With r2SCAN, we obtain for BaO (P63/mmc) a static εr of 32.7. Measurements on BaO (rocksalt, Fm-3m) find a static permittivity of 34.
Calculations on B3Ca4LiO9 (Cc) with r2SCAN yield a static εr of 9.6.
Calculations on C4N3Na (P6322) with r2SCAN yield a static εr of 4.2.
With r2SCAN, we obtain for RbY(TeO3)2 (Pnma) a static εr of 8.9.
Calculations on BBe2F2KO3 (R32) with PBEsol yield a static εr of 5.7.
With PBE, we obtain for CCaN2 (R-3m) (uniaxial strain ε = -1.2% along [11-20]) a static εr of 8.3.
With PBE, we obtain for GaN2Y (P-4m2) a static εr of 14.0.
Calculations on N2SiZn (R3m) with PBEsol (remark: doubtful) yield a static εr of 10.9.
Calculations on alpha-quartz GeO2 (P3221) with PBE yield a static εr of 6.4. In the lab, GeO2 (P42/mnm) shows a static permittivity of 14.5 (single crystal, in the basal plane, infrared reflectance).
Calculations on Ga6S7 (P-3m1) with r2SCAN yield a static εr of 9.8.
With PBE+D3(BJ)-ATM, we obtain for w-AlN a static εr of 8.6. Measurements on AlN (P63mc) find a static permittivity of 8.8 (298 K).
Calculations on Fe2P-type BaCl2 (uniaxial strain ε = -3% along [0001]) with PBEsol yield a static εr of 10.2. When unstrained BaCl2 (Pnma) is measured, the static permittivity is 9.81 (298 K).
Calculations on WMoO4 (P-6m2) with PBE+D3(BJ) (remark: doubtful) yield a static εr of 10.9.
Calculations on ordered Sc0.5In0.5N (R3m) with PBEsol yield a static εr of 12.6.
Calculations on CLiNS (C2/m) with r2SCAN+rVV10 yield a static εr of 4.4.
Calculations on elpasolite Cs2F6NaSc with r2SCAN yield a static εr of 7.0.
Calculations on S4SnTi (I-4) with PBEsol (remark: doubtful) yield a static εr of 12.3.
Calculations on lambda-BLaO3 with r2SCAN yield a static εr of 14.1. Experimentally, it has a static permittivity of 12.5 (ceramic, microwave frequency, sintered at about 1200 C).
Calculations on BN (F-43m) with r2SCAN yield a static εr of 6.9. Experiment gives it a static permittivity of 7.1 (cubic, 300 K, IR reflectivity).
Calculations on As3Be4Cu (Ibca) with r2SCAN yield a static εr of 18.2.
Calculations on Ni2P3S (P-1) with r2SCAN yield a static εr of 20.3.
Calculations on ordered Sc0.5In0.25Al0.25N (Cm) with PBE yield a static εr of 47.6.
Calculations on ordered K0.5NaLi0.5SO4 (P3) with r2SCAN yield a static εr of 6.0.
Calculations on Ca8Si19O40F12 (P1) with r2SCAN yield a static εr of 6.0.